Q: What does r2SCAN with HSE06 band edges give for a substitutional zirconium impurity at the terbium site in rhombohedral LiSe2Tb (R-3m, #166) (in the growth environment that most promotes this defect) (remark: further charges may be stable)?
A: The formation energy with Fermi level in mid gap is -0.33 eV.

Task: estimate the DFT (r2SCAN) result for orthorhombic O5ScSr2Zn (Cmc21, #36).
Answer: states at the Fermi level 0.51 per eV per atom

Q: What does DFT (r2SCAN) give for orthorhombic Cd2SSe2Zn (Cmc21, #36) (+2.4% uniaxial deformation along [100])?
A: The volume is 26 Å³/atom.

Task: estimate the r2SCAN+rVV10 shifted to the HSE06 gap result for tetragonal CsF4O2Re (P-421m, #113).
Answer: onset of direct absorption at 1 per μm 5.11 eV, calculated onset above band gap 0.01 eV, onset of direct absorption at 10 per μm 5.98 eV, direct absorption at 589 nm 0.00 per μm and efficiency of an ideal solar cell 0.5 μm thick by direct absorption 0.0 %

Q: What does DFT (r2SCAN) give for hexagonal AlC2Ta2Zr (P63/mmc, #194)?
A: The plasma frequency is 3.86 eV, the rms Fermi velocity is 5.86 ×10⁵ m/s, the resistivity times mean free path is 19.6 ×10⁻¹⁶ Ω m², the lowest plasma frequency is 2.29 eV, the highest plasma frequency is 4.44 eV and the resistivity times mean free path along best axis is 15.0 ×10⁻¹⁶ Ω m².

Task: estimate the hybrid DFT (HSE06) result for BaMg2Si2O7 (C2/c) (+2% uniaxial strain along [100], other dimensions held).
Answer: electron effective mass 0.42 m_e

Task: estimate the DD-r2SCANH result for a neutral Sc vacancy in Sc2MoO6 (P42/mnm) (36-atom cell) (remark: doubtful).
Answer: calculated widest gap near the Fermi level 2.410 eV

Task: estimate the DFT (r2SCAN) result for YCuZnAs2 (P3m1).
Answer: field gradient Vzz (Zn) -0.76 ×10²¹ V/m², field gradient's asymmetry (Zn) 0.00, quadrupole coupling size (Zn) 2.25 MHz and highest NQR line (Zn) 0.674 MHz

Q: What does DFT-PBEsol give for Al5As3Sb2 (Imm2) (remark: doubtful)?
A: The mean electronic relative permittivity is 10.73, the mean lattice thermal conductivity at 300 K is 26.19 W/(m K), the mean lattice thermal conductivity at 300 K with a single isotope of each element is 26.46 W/(m K) and the long-wavelength refractive index (mean over directions) is 3.276.

Task: estimate the SevenNet-l3i5 (machine-learned potential) result for tetragonal Cu2NbPt (P4/mmm, #123) (remark: doubtful: it relaxed to a cell whose proportions differ from the given one's by over 8%).
Answer: shear modulus (Hill average) 35.43 GPa, Young's modulus (Hill average) 98.19 GPa, elastic constant C11 198.7 GPa, elastic constant C12 145.0 GPa, elastic constant C13 125.0 GPa and elastic constant C33 143.0 GPa

Task: estimate the r2SCAN with HSE06 band edges result for a selenium-on-sulfur antisite defect in monoclinic ordered CaSe0.2S0.8 (C2/m, #12) (4i, frac. coords. 0.4 0 0.1, growth conditions minimizing the defect's E_form).
Answer: formation energy with Fermi level in mid gap 0.06 eV

Q: What does r2SCAN+rVV10 give for triclinic C16H12O3 (P-1, #2)?
A: The nearest neighbours (C–H) is 1.08 Å, the nearest neighbours (C–O) is 1.22 Å and the nearest neighbours (C–C) is 1.38 Å.

Q: What does DFT (r2SCAN) give for Zr2PtAl3 (P63/mmc)?
A: The largest spin moment within a sphere is 0.30 μB and the best other order less best altermagnet is -12 meV per magnetic atom.

Task: estimate the r2SCAN+U result for monoclinic Cu3(PO4)2·H2O (C2/c, #15).
Answer: volume 10 Å³/atom
When it is measured, the volume is 10.33 Å³/atom (diffraction).

Q: What does DFT (r2SCAN) give for a random alloy of La0.2Ca0.8Mg2Ni9 (R-3m, #166)?
A: The mixing energy is 0.6 meV/atom, the interaction parameter is 0.045 eV per shared site, the net spin moment is 0.31 μB/atom, the density is 6.71 g/cm³ and the volume above Vegard's law is 0.0 %.

Task: estimate the DFT (r2SCAN) result for a (113) slab of tetragonal Al5IrSc (P4/mmm, #123).
Answer: surface energy 1.6 J/m2

Q: What does DFT (r2SCAN) give for tetragonal Al2VZn (P4/mmm, #123)?
A: The resistivity times mean free path along worst axis is 22.8 ×10⁻¹⁶ Ω m².

Q: What does DFT (LDA) give for orthorhombic carbon disulphide (Cmce, #64) (remark: doubtful: it relaxed to a cell whose proportions differ from the given one's by over 8%)?
A: The hole mass (harmonic mean over directions) is 0.926 m_e.

Task: estimate the r2SCAN+U result for tetragonal F6LiMnV (P42nm, #102).
Answer: distance to the next valence band of its spin 0.00 eV

Task: estimate the DFT-PBEsol result for monoclinic Al2As3Ga4P3 (Pm, #6) (+2.4% uniaxial deformation along [100]) (remark: doubtful).
Answer: electron effective mass 0.19 m_e

Task: estimate the DFT (r2SCAN) result for monoclinic N6Zr5 (C2/m, #12).
Answer: width of hyperbolic range 0.00 eV and mean interband ε2 from 800 to 2500 nm 7.3

Q: What does DFT-PBEsol give for a substitutional antimony impurity at the arsenic site in tetragonal aluminum arsenide (P42/mnm, #136) (on 1 of 16 sublattice sites)?
A: The substitution energy is 0.8 eV.

Q: What does r2SCAN+rVV10 give for orthorhombic MgNi4S5 (C2221, #20)?
A: The density is 4.76 g/cm³, the energy above competing phases is 48 meV/atom and the cohesive energy is 4.38 eV/atom.

Q: What does DFT (r2SCAN) give for orthorhombic CdS4Tb2 (Pnma, #62)?
A: The volume is 25 Å³/atom.

Task: estimate the DFT (r2SCAN) result for rhombohedral F6FrOs (R-3m, #166).
Answer: nearest neighbours (Os–F) 1.89 Å and nearest neighbours (Fr–F) 3.19 Å

Q: What does hybrid DFT (HSE06) give for the aluminum-aluminum pair (Al_{Hf}–Al_{Hf}) in monoclinic hafnia (P21/c, #14) (remark: shallow levels aren't counted)?
A: The lowest stable charge is -2 e.

Q: What does DFT-PBEsol give for monoclinic MoNbO8V (Cm, #8)?
A: The electron effective mass is 1.05 m_e.

Q: What does DFT (r2SCAN) give for monoclinic Cr5PbS8 (C2/m, #12)?
A: The sizes of spin moments (with spin-orbit coupling, Cr) is 2.70 μB.

Task: estimate the DFT (r2SCAN) result for rhombohedral AgAl6 (R-3, #148).
Answer: width of hyperbolic range 0.00 eV and mean interband ε2 from 800 to 2500 nm 86

Task: estimate the HSE03 result for Ruddlesden-Popper strontium orthotitanate (I4/mmm, #139) (+1.5% uniaxial deformation along [110]).
Answer: calculated smallest direct gap 3.337 eV

Task: estimate the DFT (r2SCAN) result for monoclinic ordered K0.5Li1.5O (P21/c, #14).
Answer: distance to the next valence band 0.01 eV

Q: What does DFT (r2SCAN) give for rhombohedral NiPt2Si4 (R-3m, #166)?
A: The density of states within about 0.4 eV of the Fermi level is 0.329 states/eV per atom.